{"compound": "CuCrO2", "space_group": "R-3m", "method": "Boltzmann equation in r²SCAN+U", "remark": "without scattering by spins", "lattice thermal conductivity anisotropy κ_max/κ_min at 300 K (r2SCAN+U, BTE)": 1.20, "lowest directional κ_L at 300 K (r2SCAN+U, phonon BTE) [W m-1 K-1]": 62.51, "average κ_lat (r2SCAN+U, 300 K) [W m-1 K-1]": 66.6, "observed": "thermal conductivity 5.5 W/(m K) (polycrystal, 300 K)"}